Simulation summary

Crystal & Space group & System & Theory & Remark & Result & measured \\
\hline
CaC12 & P6/mmm & sheet, 1 layer & rev-vdW-DF2 & - & cleavage energy 0.5 J/m2 & - \\
Ta2VO6 & P42/mnm & Ta 4f7/2 core level & HSE06 & - & binding energy from the valence band top 25.23 eV & - \\
Ti$_2$WIn & P4/mmm & - & r2SCAN & - & interband ε2 (0.5 eV) 20; interband ε2 (0.75 eV) 28; interband ε2 (1 eV) 22; interband ε2 (1.25 eV) 23; interband ε2 (1.5 eV) 24; interband ε2 (2 eV) 23 & - \\
K$_2$NbOF$_5$ & I4 & - & r2SCAN & - & energy above hull 48 meV/atom; cohesive energy 4.93 eV/atom; density 2.99 g/cm³ & - \\
V6CoGa & Pm-3 & (111) surface, ending in half a plane of Ga over 3 V & r2SCAN & - & tensile surface stress averaged over directions 2.2 N/m & - \\
titanium(IV) telluride & P6$_3$mc & - & rVV10 & - & volume 28 Å³/atom & TiTe2 (P-3m1): volume 26.76 Å³/atom (diffraction) \\
TiPtCuZn & I-4m2 & - & r2SCAN & - & formation energy -0.6 eV/atom & - \\
Zn$_2$SeS & P3m1 & selenium antisite on the sulfur site, at the allowed chemical potentials that minimize its formation energy & r2SCAN with HSE06 band edges & - & formation energy with Fermi level at valence band top (charge 0) -0.01 eV & - \\
Si(001) contacted by VSi$_2$, with Mo segregated at the interface & - & - & r2SCAN & - & interface energy 1.42 J/m² & - \\
NaCl-type ytterbium(II) telluride & - & - & revPBE+D3 & - & elastic constant C33 131 GPa; elastic constant C44 19.4 GPa; elastic constant C66 19.4 GPa & - \\
stack of two BiOBr monolayers & - & - & r2SCAN+rVV10 & - & work of separation 0.308 J/m²; shear stiffness 25.3 GPa/nm; gap between the layers' outermost nuclei 2.60 Å & - \\
ScNiB3 & Cmcm & - & r2SCAN & - & colour CIELAB (L*) 77; colour CIELAB (a*) 0.00; colour CIELAB (b*) 6; colour CIELAB (C*) 6 & - \\
Li$_3$PuTi$_2$S$_6$ & C2/m & - & r2SCAN & - & nearest neighbours (Li–S) 2.51 Å; nearest neighbours (Ti–S) 2.51 Å; nearest neighbours (Pu–S) 2.72 Å & - \\
zinc telluride & P6$_4$22 & - & SOGGA & - & calculated smallest direct gap 0.538 eV & ZnTe (zincblende, F-43m): band gap 2.3 eV \\
Au(111) on V2O5(001) (shcherbinaite structure) & - & - & r2SCAN+rVV10 & this method failed a lab check: a work of adhesion's change between two substrates & work of separation 0.49 J/m²; work of adhesion (at most twice the metal's surface energy) 0.49 J/m²; contact angle 127 degrees & - \\
Cs$_2$LiAsO$_4$ & Cmc2$_1$ & - & r2SCAN & - & nearest neighbours (As–O) 1.69 Å; nearest neighbours (Li–O) 1.92 Å; nearest neighbours (Cs–O) 3.05 Å & - \\
amorphous Hf40Si34Al26 oxynitride with 50% N & - & - & r2SCAN+rVV10 & a learned potential made the glass & density 6.18 g/cm³ & - \\
Cu$_2$AsO$_5$ & Cmcm & - & r2SCAN & - & magnetic moment 0.0 μB/atom & - \\
Y$_2$Ru$_2$Si$_2$B & C2/m & - & r2SCAN & - & shear modulus 71.7 GPa; Young's modulus 181 GPa; Poisson ratio 0.26; density 6.16 g/cm³; hydrostatic bulk modulus 128 GPa; universal anisotropy index 0.57 & - \\
CaPtGa & Pnma & - & r2SCAN & - & bulk modulus 92 GPa & - \\
Ag2ZrTe3 & C2/m & temperature: 300, mass of: Ag, mass: 63.5 & Boltzmann equation in r2SCAN, with Ag's mass set to 63.5 & - & mean lattice thermal conductivity at 300 K by the Boltzmann equation in r2SCAN, with one element's mass changed 1.19 W/(m K); lattice thermal conductivity in its best direction at 300 K by the Boltzmann equation in r2SCAN, with one element's mass changed 1.55 W/(m K); lattice thermal conductivity in its worst direction at 300 K by the Boltzmann equation in r2SCAN, with one element's mass changed 0.81 W/(m K); ratio of the best direction's lattice thermal conductivity to the worst's at 300 K by the Boltzmann equation in r2SCAN, with one element's mass changed 1.90; mean lattice thermal conductivity with one isotope of each element at 300 K by the Boltzmann equation in r2SCAN, with one element's mass changed 1.19 W/(m K); mean width of the phonons, as a share of their frequency, at 300 K by the Boltzmann equation in r2SCAN, with one element's mass changed 4.69 % & - \\
Ba$_2$MgZrSe$_5$ & Cmc2$_1$ & - & r2SCAN+rVV10 & - & rms displacement at 298 K (Zr, a) 0.115 Å; rms displacement at 298 K (Zr, b) 0.097 Å; rms displacement at 298 K (Zr, c) 0.116 Å; rms displacement at 298 K (Se, a) 0.098 Å; rms displacement at 298 K (Se, b) 0.103 Å; rms displacement at 298 K (Se, c) 0.107 Å & - \\
Bi$_6$MgO$_4$(AsO$_4$)$_4$ & P$\bar{1}$ & - & r2SCAN shifted to the HSE06 gap + SOC & - & refractive index at long wavelengths 2.09; electronic permittivity 4.39; refractive index at 589 nm 2.16; birefringence at long wavelengths 0.048; birefringence at 589 nm 0.056; Abbe number 23 & - \\
Y$_2$C$_2$Se & C2/c & - & r2SCAN & - & states at the Fermi level per eV per atom of its element (Y 4d) 0.34; states at the Fermi level per eV per atom of its element (C 2p) 0.23; states at the Fermi level per eV per atom of its element (Se 4p) 0.079 & - \\